Formula & Space group & System & Method & Average volume per atom [A^3/atom] & experimental value \\
\hline
MgPb2S3 & Immm, no. 71 & - & PBEsol & 23.1 & - \\
GaAlP2 & R-3m & +2% biaxial strain in the (0001) plane & PET-OMAD-S (machine-learned potential) & 21.2 & - \\
WMn2P12 & C2/c & - & r2SCAN & 14.4 & - \\
MgHg2Te3 & Cc & - & PBEsol & 34.2 & - \\
Sr2YCu3O7 & Pmmm, no. 47 & - & r2SCAN & 12.4 & - \\
O3-type NaCrS2 & R-3m & - & r2SCAN & 17.9 & volume = 17.77 Å³/atom (300 K, diffraction) \\
Sr2Ag3In6 & P-62m, no. 189 & - & r2SCAN & 26.4 & - \\
Mg2Cd2HgTe5 & R3m & - & AM05 & 34.7 & - \\
MnS & P6_3/mmc, no. 194 & - & r2SCAN+U & 17.7 & MnS (F-43m): volume = 21.95 Å³/atom (diffraction) \\
Sr4Nb3O10 & I4/mmm, no. 139 & - & r2SCAN & 13.8 & - \\
ordered Mg0.2Zn0.8Pt & P4/mmm, no. 123 & - & r2SCAN & 14.4 & - \\
Hg3Sn2Se2Te3 & R3m, no. 160 & - & WC & 27.0 & - \\
YInC3N6 & Cm, no. 8 & - & PBEsol & 12.1 & - \\
VPt2Al3 & P4/mmm & - & r2SCAN & 14.4 & - \\
K7Ba5Cu7O12 & Cm, no. 8 & - & HSE06 & 19.9 & - \\
In3As4Br9 & R3m & - & r2SCAN+rVV10 & 32.8 & - \\
MAX-phase Ta2GaC & - & (0001) in-plane biaxial strain of -1.2% & MS-PBEl & 14.0 & - \\
BiCu3S4 & Pmn21 & - & r2SCAN & 20.2 & - \\
Rb2HgNp2Se6 & C2/m, no. 12 & - & r2SCAN+rVV10 & 33.8 & - \\
Co2Sn3 & R-3c, no. 167 & - & r2SCAN & 19.2 & - \\
CuCrAsO6 & P4_2nm, no. 102 & - & r2SCAN+U & 9.4 & - \\
Cs3WCl2F6 & C2/m, no. 12 & - & r2SCAN+U & 29.8 & - \\
Ba2InF8 & P-1, no. 2 & - & r2SCAN & 15.9 & - \\
IrSi & P4/nmm, no. 129 & - & PET-OMat-S (machine-learned potential) & 14.1 & IrSi (Pnma): volume = 13.99 Å³/atom (diffraction) \\